Within r2SCAN+U, gallium chromium molybdenum oxide (GaCrMoO6) in #102 is found to have a Pugh's ductility index (B/G) of 2.08, a longitudinal elastic wave velocity (v_l) of 8.07 km/s, a transverse wave speed c_T of 4.37 km/s, an average sound speed v_avg of 4.87 km/s, a Debye temperature of 666 K and a theoretical minimum κ_L of 2.0 W/mK. Within PBEsol, the (1 0 0) facet of intermetallic ZrTaCo2 in #11 (nonmagnetic calculation) is found to have a γ_surf of 2.3 J m⁻². Within r2SCAN+rVV10, K8I3BrCl4 in #166 is found to have an EFG V_zz (I) of 4.54 ×10²¹ V/m², an I quadrupolar asymmetry parameter η_Q of 0.46, an absolute value of eQV_zz/h at the iodine nucleus of 75.5 MHz, a frequency of the uppermost I NQR line of 21.8 MHz, an EFG V_zz (Br) of 3.46 ×10²¹ V/m² and a Br quadrupolar asymmetry parameter η_Q of 0.00. Within r²SCAN, Na2ZnGe2S6 in #9 is found to have a heat of formation of -0.8 eV atom⁻¹. Within GLLB-SC, calcium tin telluride (Ca2SnTe3) in #71 (uniaxially strained by +2% along [010]) is found to have a computed E_g^dir of 2.028 eV. Within HSE06+SOC, mercury cadmium selenide (HgCd3Se4) in #215 is found to have an intrinsic S at 600 K of -595 μV/K and an intrinsic S at 900 K of -390 μV/K. Within r2SCAN+rVV10 with HSE06 band edges, 1L-HfSSe/1L-WSSe (remark: this method failed a lab check: barrier for holes) is found to have a hole barrier from the bottom layer into the top layer of 0.944 eV. Within r²SCAN, intermetallic CrCoNi6 in #38 is found to have a heat of formation of 0.0 eV atom⁻¹. Within r²SCAN, intermetallic ScIr4Sn6 in #121 is found to have a Fermi-level DOS projected onto Sc 3d orbitals (per eV per Sc atom) of 0.68, a Fermi-level DOS projected onto Ir 5d orbitals (per eV per Ir atom) of 0.25, a Fermi-level DOS projected onto Sn 5s orbitals (per eV per Sn atom) of 0.025 and a Fermi-level DOS projected onto Sn 5p orbitals (per eV per Sn atom) of 0.19. Within r2SCAN+U+rVV10, dicesium chromium tetrachloride in #139 is found to have an EFG V_zz (Cs) of -0.23 ×10²¹ V/m², a Cs quadrupolar asymmetry parameter η_Q of 0.00, an absolute value of eQV_zz/h at the cesium nucleus of 0.019 MHz, a frequency of the uppermost Cs NQR line of 0.004 MHz, an EFG V_zz (Cr) of 5.09 ×10²¹ V/m² and a Cr quadrupolar asymmetry parameter η_Q of 0.00. Within r2SCAN+rVV10, CaAu2F12 in C2 is found to have a pressure coefficient of the band gap dE_g/dP of -69.9 meV/GPa, a computed derivative of the band gap with respect to ln V of 1.38 eV, a computed volume deformation potential of the minimum direct band gap of 1.56 eV and a B of 19.7 GPa. Within r2SCAN+rVV10, zinc dichloride in #137 (for T = 300 K) is found to have a median v_g of heat-carrying phonons along the direction of lowest κ of 1.2 km/s and a median phonon scattering time for heat-carrying modes in the direction of poorest heat conduction of 14 ps. Within HSE06+D3, zinc-blende BeS in F-43m is found to have a heat of formation of -1.2 eV atom⁻¹. When it is measured, the formation enthalpy is -238 kJ/mol, or -1.23 eV/atom (298 K). Within r2SCAN+D3, α-Sm in R-3m is found to have a sound velocity, longitudinal of 2.93 km/s, a shear sound velocity of 1.74 km/s and a Debye temperature of 177 K. Experimentally, it has a longitudinal speed of sound of 2.89 km/s, a transverse speed of sound of 1.618 km/s (293 K) and a Debye temperature of 169.5 K (limiting value at 0 K; ultrasonic or calorimetric, not stated which). Within r2SCAN+rVV10, an orthorhombic KAs (010)/monoclinic As2Se3 (010) stack is found to have a work of separation of 0.33 J m⁻², a smallest cross-interface atomic separation of 3.09 Å and an interface dipole of -1.86 eV. Within r2SCAN+rVV10 with HSE06 band edges, the V_S defect in AgInSeS in #9 (under the most favorable growth conditions for the defect) is found to have an E_form (E_F at midgap) of 1.46 eV. Within rVV10, LaPdBi in F-43m is found to have a heat of formation of -0.9 eV atom⁻¹. P42/mnm GeO2(100) on I4/mmm Li2CN2(100) was studied in r2SCAN+rVV10, where its work of separation equals 0.47 J m⁻², its smallest cross-interface atomic separation equals 1.92 Å and its interface dipole equals 1.59 eV. Within r2SCAN+rVV10, NbSe2Br2 in #12 (for T = 600 K) is found to have a cutoff frequency for 50% of the phonon heat transport of 35 cm-1 and a cutoff frequency for 90% of the phonon heat transport of 73 cm-1. Within r2SCAN+rVV10 with HSE06 band edges, the V_Cd defect in cadmium zinc telluride (Cd2ZnTe3) in #9 (Wyckoff 4a (0, 0.08, 0), at the chemical potential limit that most favors the defect) (remark: further charges may be stable) is found to have a defect formation energy of the +2 charge state for E_F at the valence band edge of 1.94 eV, a defect formation energy of the +1 charge state for E_F at the valence band edge of 2.02 eV, a defect formation energy of the 0 charge state for E_F at the valence band edge of 1.97 eV and a defect formation energy of the -2 charge state for E_F at the valence band edge of 2.65 eV. Within r²SCAN, ZnGa2GeN4 in #121 is found to have a density of states effective mass for electrons of 0.18 m0, an effective conduction band density of states (300 K) of 2e+18 cm⁻³, a CB1–CB2 separation of 1.55 eV, a m_h* of 0.95 m0, a hole DOS mass m_dh of 1.3 m0 and a VB effective density of states at 300 K of 3.5e+19 cm⁻³. SbSBr in P3m1 was studied in PET-OMat-S+D3(BJ) (machine-learned potential), where its mean atomic volume equals 28 Å³/atom. When SbSBr (Pnma) is measured, the volume is 26.75 Å³/atom (diffraction). Within r²SCAN, lanthanum ruthenium carbide (La2RuC4) in #72 is found to have a volume-normalized absorption cross section of a small nanosphere in water (400–700 nm) of 14 μm²/μm³ and a volume-normalized absorption cross section of a small nanosphere in water (700–1350 nm) of 5.7 μm²/μm³. Zn2Cd2STe3 in #5 was studied in HSEsol+SOC, where its mean atomic volume equals 28 Å³/atom.